First-principles data

With r2SCAN + spin-orbit coupling, we obtain for ordered Sn₀.₂₅Ge₀.₂₅Si₀.₅ (I4̄2d) (remark: The undoped crystal's own electrons and holes change the coefficient by 10 μV/K or more up to 10¹⁹ per cm³ at 900 K, and the second set's often at heavier doping and lower temperature too. Those values hang on the gap, and on giving electrons and holes the same relaxation time. r2SCAN usually makes a gap too narrow. HSE06 gives these bands a gap of 0.97 eV) an electrical conductivity per relaxation time σ/τ of the undoped material at 600 K of 0.0094 ×10¹⁸ per Ω m s and an electrical conductivity per relaxation time σ/τ of the undoped material at 900 K of 0.18 ×10¹⁸ per Ω m s.
With DFT (r2SCAN), we obtain for Ba₃Si₄P₆ (P2₁/m) (calculated at 300 K) a lattice thermal conductivity κL of 1.2 W/(m·K), a κ_lat without phonon-isotope scattering of 1.2 W/(m·K), a phonon thermal conductivity κph in grains of size 100 nm of 0.90 W/(m·K), a thermal diffusivity due to phonons of 0.79 mm²/s, a CV of 1.48 MJ/(m³ K) and a specific-heat-weighted anharmonic phonon linewidth in percent of frequency of 3.7.
Calculations on rubidium cobalticyanide (P2₁/c) with DFT (r2SCAN) yield an energy above the hull (EAH) of 38 meV atom⁻¹, a cohesive energy of 5.32 eV per atom and a theoretical density of 2.47 g/cc.
Calculations on ordered Ba₀.₅Sr₀.₅Sb₂ (Pm) with r2SCAN+rVV10 yield a bare plasma frequency ωpl of 0.62 eV, a Fermi velocity vF (rms) of 3.09 ×10⁵ m/s, an interconnect figure of merit ρλ of 442 ×10⁻¹⁶ Ω m², a lowest Drude plasma frequency of 0.40 eV, a maximum plasma frequency of 0.75 eV and a best-axis ρλ of 330 ×10⁻¹⁶ Ω m².
Calculations on LaNi₃In₂ (P6/mmm) with DFT (r2SCAN) yield a calculated VBM–CBM gap of 0.0 eV.
With TM, we obtain for HfZr₅N₆ (P6̄2m) a calculated VBM–CBM gap of 0.0 eV.
With HSE06+D3, we obtain for C₂₈H₁₀F₈S₄ (P2₁/c) a calculated VBM–CBM gap of 2.3 eV.
With r2SCAN+U+rVV10 shifted to the HSE06 gap, we obtain for Na₂TlMnCl₆ (R3) a calculated absorption edge offset above Eg of 0.24 eV, an E_onset (direct absorption, α = 10/μm) of 1.36 eV, an α at 589 nm (direct transitions only) of 7.4 per μm and a η_max of an ideal 0.5 μm thick solar cell (direct transitions only) of 20.3 %.
Calculations on Ba4HfO6 (R-3c) with an estimate of Ce³⁺'s light (r2SCAN+U ΔSCF and a learned potential's force constants) yield an estimated Stokes shift of the Ce³⁺ emission of 0.36 eV and an estimated bandwidth of each component of the Ce³⁺ emission doublet at 300 K of 246 meV.
With DFT (r2SCAN), we obtain for ThCr2Si2-type BaNi₂As₂ (remark: without LO-TO splitting) a top zone-centre optical mode of 244 cm-1. In experiments on it, the highest zone-centre phonon is 235.2 cm⁻¹ (tetragonal ThCr2Si2-type, single crystal, 300 K, polarised Raman scattering).
Calculations on the (121) surface plane of HfTiIr (Imma) with DFT (r2SCAN) yield a γ_surf of 2.4 J/m2.
Calculations on MgCoSi₂O₆ orthopyroxene with r2SCAN+U yield an average Bader charge of Mg of 1.77 e, an average Bader charge of Co of 1.43 e, an average Bader charge of Si of 3.32 e and an average Bader charge of O of -1.64 e.
With r2SCAN with HSE06 band edges, we obtain for a Ba substitutional on Rb in Rb₂NaAl₆F₂₁ (C2) (remark: further charges may be stable; By its imaginary polar vibration the perfect crystal would distort at 0 K, and these numbers are for the undistorted form) an ε(+1/0) − Ev of 8.31 eV and a donor ionization energy (+1/0) of 1.26 eV.
Calculations on BaZnSn (P63/mmc) with DFT (r2SCAN) yield a C11 of 91.2 GPa, a C12 of 18.6 GPa, a C13 of 21.6 GPa, a C33 of 57.0 GPa and a C44 of 26.7 GPa.
With HSE06+BSE, we obtain for ScAl3N4 (Pm) (+1% biaxial strain in the (100) plane) a binding energy of the lowest Q = 0 exciton of 0.478 eV and a BSE refractive index at 589 nm of 2.396.
With r2SCAN+U shifted to the HSE06 gap, we obtain for Ba₂NiF₆ (I4/mmm) a refractive index perpendicular to the c axis at 589 nm of 1.60 and a refractive index nc at 589 nm of 1.59.
Calculations on CdSbS₂Br (C2/m) with DFT (r2SCAN) yield a mean electronic dielectric constant ε∞ of 7.241 and a polarization-averaged long-wavelength refractive index of 2.691.
With r2SCAN+U+rVV10, we obtain for V₃SI₇ (Cm) an energy above the hull (EAH) of 47 meV atom⁻¹, a theoretical density of 5.07 g/cc and a formation energy per atom including spin-orbit coupling of -0.589 eV per atom.
Calculations on Hf₂Nb₃Ga₄ (P2₁/c) with DFT (r2SCAN) yield an average Bader charge of Hf of 1.40 e, an average Bader charge of Nb of 0.66 e and an average Bader charge of Ga of -1.20 e.
With DFT (r2SCAN), we obtain for elemental bismuth-I (+2% (101̄0) biaxial strain) an electronic DOS in a window of about ±0.2 eV centered on the Fermi energy of 0.087 states/eV per atom, an E(ε) − E(0) of 3.779 meV atom⁻¹ and a mean biaxial stress (tension positive) of 0.828 GPa.
Calculations on SrCaZnF6 (P-31c) (at 300 K) with DFT (r2SCAN) yield a median heat-carrier MFP of 12 nm, a v_median of heat-carrying phonons of 2.5 km/s and a median relaxation time τ of the heat carriers of 4.1 ps.
Calculations on KCuPaTe₃ (Cmcm) with hybrid DFT (HSE06) yield a calculated VBM–CBM gap of 1.8 eV.
Calculations on Na₆IF₁₂ (R3̄) with DFT (r2SCAN) yield a Js of 0.042 T and a spin polarisation at the Fermi level of -91 %.
Calculations on the (112̄0) surface plane of potassium tetrabromogallate (R3c) (2 Br termination above Br, from the bulk band edges) with hybrid DFT (HSE06) yield a surface electron affinity χ of 3.1 eV.
Calculations on the interface of AlSb with Hg₀.₁₈₇₅Zn₀.₅Mg₀.₃₁₂₅S₀.₁₈₇₅Te₀.₈₁₂₅, strained to AlSb (110) with HSE06 + spin-orbit coupling (remark: this method failed a lab check: barrier for electrons) yield a conduction band offset ΔEc (positive if lower in AlSb) of -0.654 eV.
Calculations on AgAuIn₂O₄ (P6̄m2) with DFT (r2SCAN) yield an average Bader charge of Ag of 0.51 e, an average Bader charge of Au of 0.41 e, an average Bader charge of In of 1.96 e and an average Bader charge of O of -1.21 e.
With DFT (r2SCAN), we obtain for MgNiPt₄Ga₂ (P4/mmm) a bulk modulus B0 of 196 GPa.
Calculations on amorphous Si64H18C9O9 at 1.943 g/cm³ with r2SCAN with HSE06's shift (remark: a learned potential made the glass; this method failed a lab check: refractive index) yield an index of refraction (n) for 633 nm light of 3.465.
With v2-sregTM, we obtain for the (110) surface plane of HfRhPdSn (F4̄3m) (t_film = 6.9 Å) a WF of 4.2 eV.
With DFT (r2SCAN), we obtain for Sc3ZnO (P63/m) an ε1 at 633 nm of 4.8 and an imaginary part of the dielectric function at 633 nm of 14.
Calculations on conduction electrons in ZnH₂C₄O₄ (C2/c) with r2SCAN + spin-orbit coupling yield a Seebeck coefficient at 900 K and a carrier concentration of 1e+18 cm⁻³ of -798 uV/K, a Seebeck coefficient at 900 K and a carrier concentration of 1e+19 cm⁻³ of -600 uV/K, a Seebeck coefficient at 900 K and a carrier concentration of 1e+20 cm⁻³ of -401 uV/K and a Seebeck coefficient at 900 K and a carrier concentration of 1e+21 cm⁻³ of -202 uV/K.
Calculations on BaAgAuSnSe₄ (C2) with r2SCAN+rVV10 and r2SCAN yield a mean optical dielectric constant of 7.37.